CsNa₂BO₃ (Pmmn, orthorhombic) by r²SCAN -> theoretical energy gap 4.26 eV
fluorite-type PtAl₂ (Fm-3m, cubic), +1.6% (110) biaxial strain by EAM (force field) -> E_strain -2.733 meV atom⁻¹, mean biaxial stress (tension positive) -1.698 GPa
Al (I4/mmm, tetragonal) by LDA -> volume per atom 15.7 Å³ per atom; vs measured: Al (Fm-3m): volume 16.41 Å³/atom (diffraction)
Au₂CuAl (I-4m2, tetragonal) by AM05 (remark: doubtful) -> mean magnitude of the group velocity on the Fermi surface 9.576 10⁵ m/s
SnReCl₈ (P2, monoclinic) by r²SCAN+rVV10 -> formation enthalpy -1.04 eV per atom
ZnPbSSe (P3m1, trigonal), at 1.5 GPa by HSE06@PBE -> theoretical minimum direct band gap 2.026 eV
As₄S₃ (R3, rhombohedral) by HSE06 -> theoretical energy gap 2.19 eV
α-Mn₂SiO₄, double counting: following, kelvin: 600 by PBEsol+DMFT at 600 K, paramagnetic -> PM-phase electronic gap within DMFT 4.1 eV, largest long-lived local moment along one axis in paramagnetic DMFT 4.9 Bohr magnetons, highest DMFT-calculated instantaneous local moment along the quantization axis 4.88 Bohr magnetons
HgNiMnO4 (Imma) by GGA-PBE -> ρ_calc 7.62 g/cm3, energy relative to competing phases 67 meV atom⁻¹, cohesive energy E_c 4.03 eV per atom, total DOS at the Fermi energy 0.06 per eV per atom
TaTiW₂ (P4/mmm, tetragonal) by vdW-DF-cx -> electronic DOS in a window of about ±0.2 eV centered on the Fermi energy 1.202 states/eV per atom, mean magnitude of the group velocity on the Fermi surface 4.887 10⁵ m/s
diamond cubic Si (Fd-3m), at 4 GPa by r²SCAN+rVV10 -> volume per atom 19.3 Å³ per atom; vs measured: Si (Fd-3m) at ambient pressure: volume 20.02 Å³/atom (diffraction)
K₃AcBr₆ (C2/m, monoclinic) by r²SCAN0 -> theoretical energy gap 6.77 eV
Yb₂Pb (P6₃/mmc, hexagonal) by r²SCAN -> formation enthalpy -0.64 eV per atom; vs measured: Yb2Pb (Pnma): formation enthalpy -201 kJ/mol (300 K, direct synthesis calorimetry)
α-GeTe (R3m, rhombohedral), neutral Te on the Ge site (Te_Ge), biaxially strained by +1.6% in the (0001) plane, supercell of 32 atoms, germanium-rich by GGA-PBE (remark: doubtful: it includes the strain energy of another functional's geometry) -> defect formation energy 0.92 eV
RbCuCd3S4 (I-4m2) by r²SCAN -> volume per atom 25.1 Å³ per atom
LiBeF₃ (P2₁/c, monoclinic) by r²SCAN0 -> theoretical E_g (direct) 12.20 eV, ρ_calc 2.68 g/cm3, energy relative to competing phases -1 meV atom⁻¹
GaAs with 40% AlAs, doped with 10^19 cm⁻³ Be, grown at 900 °C with anion share 0.7 by r²SCAN -> log10 of the free hole concentration p in cm⁻³ 19.00, acceptor level above the valence band maximum 0.0352 eV, supersaturation (μ − μ_sat) -0.734 eV
rock-salt ScSb, -0.5% (110) biaxial strain by GGA-PBEsol (remark: without LO-TO splitting) -> highest phonon wavenumber at q = 0 (without LO–TO splitting) 228 cm⁻¹
LiPd₂Ag₂ (R-3m, rhombohedral), compare: mixture by LDA -> volume V calculated within the local density approximation (LDA) 14.42 Å³ per atom, formation energy in the local density approximation -0.188 eV per atom
defect chalcopyrite CdGa₂Se₄ by GGA-PBEsol -> hole effective mass (harmonic mean over directions) 0.273 m_e, G_VRH 20.30 GPa, modulus of elasticity (Hill average) 51.35 GPa, elastic modulus C11 52.80 GPa, elastic modulus C12 23.08 GPa
half-Heusler TiNiGe (F-43m, cubic) by GGA-PBE -> electron effective mass 0.93 m_e
AgGaS₂ (I-42d, tetragonal), at the lattice parameters of AgGaSe₂ by GGA-PBEsol -> average nearest-neighbour interatomic distance 2.450 Å, mean distance d_avg of the 4 nearest atoms from the S site 2.517 Å
Na₇CdBC₅₇ (P1, triclinic) by r²SCAN -> formation enthalpy 0.02 eV per atom
KAuH₆ (R-3m, rhombohedral) by r²SCAN -> ρ_calc 3.87 g/cm3, energy relative to competing phases 126 meV atom⁻¹, cohesive energy E_c 2.31 eV per atom